crystal & symmetry & theory & spin moment of Co [μB] & experiment \\
\hline
Ba2CoWO6 & Fm-3m & RPBE & 2.54 & ordered moment = 2 μB (for Co, at 2 K, by neutron diffraction, on a powder) \\